C14H15Cl2NS in P-1 by r2SCAN+rVV10 => hull distance 169 meV/atom, cohesive energy (E_coh) 4.75 eV/atom, crystal density 1.47 g/cm3
Ru₇Zr₄As₆ in Im3̄m, no. 229 by r²SCAN => minimum Ru–As interatomic distance 2.53 angstrom, minimum Zr–Ru interatomic distance 2.88 angstrom
SnRhRuHf in F4̄3m, no. 216, neutral missing Hf atom, Hf-rich by r²SCAN => defect formation energy (no ionic relaxation) 2.84 eV
Ir₃Y₄Ge in Amm2, no. 38 by r²SCAN => bulk modulus K 101 GPa
ScCm(BO₃)₂ in R3̄, no. 148 by r²SCAN => electron density-of-states effective mass 22 mₑ, CB effective density of states at room temperature 2.5e+21 cm^-3, gap to the next-higher conduction band in the same spin channel 0.02 eV, spin splitting between the conduction band edges 0.40 eV, mh 1.9 mₑ, density of states effective mass of holes 2.5 mₑ
AlGaAu₂La in I4̄m2, no. 119 by r²SCAN => formation enthalpy -0.77 eV/atom
Cu3SbSe4 in I-42m by BEEF-vdW => rigidity modulus μ of the isotropic aggregate 19.0 GPa, isotropic modulus of elasticity E 51.0 GPa, effective isotropic Poisson ratio 0.338, stiffness matrix element C11 69.2 GPa, stiffness matrix element C12 44.7 GPa, stiffness matrix element C13 44.4 GPa [expt.: shear modulus 19 GPa (298 K), Young's modulus 53 GPa (298 K), Poisson's ratio 0.3 (polycrystal, 96.6% dense, 295 K, from measured sound velocities)]
In₆P₂As₃Sb in P2/m, no. 10 by PBEsol => density of states within about 0.4 eV of the Fermi energy 0.465 states/eV per atom, Hill-averaged shear modulus GH 30.76 GPa, modulus of elasticity (Hill average) 80.66 GPa, Poisson's ratio νH in the Hill approximation 0.311, polycrystalline longitudinal sound velocity 4.092 km/s, transverse sound velocity vt of the polycrystalline aggregate 2.142 km/s
CoZnF₄ in P2₁/c, no. 14 by r2SCAN+U shifted to the HSE06 gap => direct-transition absorption onset at α = 1 × 10⁴ cm⁻¹ 6.08 eV, theoretical absorption onset relative to the band gap 1.36 eV, direct-transition absorption onset at α = 10 × 10⁴ cm⁻¹ 7.02 eV, α_direct at λ = 589 nm 0.00 per μm, η_max of an ideal 0.5 μm thick solar cell (direct transitions only) 0.0 %
Na₂PbCl₆ (sodium hexachloroplumbate(IV)) in P3̄m1, no. 164 by HISS+SOC => theoretical minimum direct band gap 3.490 eV
CuPtSrAs₂ in P4/nmm, no. 129 by r²SCAN => 5d orbital population per Pt atom (occupied states) 8.9, DOS-weighted average of E − EF over occupied Pt 5d states -3.98 eV, 3d orbital population per Cu atom (occupied states) 9.8, DOS-weighted average of E − EF over occupied Cu 3d states -2.87 eV, 4s orbital population per As atom (occupied states) 1.7, DOS-weighted average of E − EF over occupied As 4s states -11.35 eV
SnBeLi₂Se₄ in I4̄, no. 82 by PET-OMAD-S (machine-learned potential) => lowest zone-center optical phonon frequency (negative if imaginary) 68.51 1/cm
AlGa₃P₂Sb₂ in Cmm2, no. 35, +4.5% uniaxial strain along [001], other dimensions held by r2SCAN+rVV10 => strain-induced change in total energy 16.14 meV/atom, axial stress under uniaxial loading (tensile positive) 4.683 GPa
In₆ScLa in P4/mmm, no. 123 by r²SCAN => 5s orbital population per In atom (occupied states) 1.1, DOS-weighted average of E − EF over occupied In 5s states -5.33 eV, 5p orbital population per In atom (occupied states) 1.9, DOS-weighted average of E − EF over occupied In 5p states -2.97 eV
SrLa4P5 in Immm by r2SCAN+rVV10 => average Bader volume of Sr 19.2 Å³, average Bader volume of La 22.5 Å³, average Bader volume of P 34.1 Å³
CaSrNF in R3m, no. 160, Li at the Sr position by r2SCAN with HSE06 band edges (remark: further charges may be stable) => full width at half maximum of the emission band at room temperature for electron capture at charge 0 0.46 eV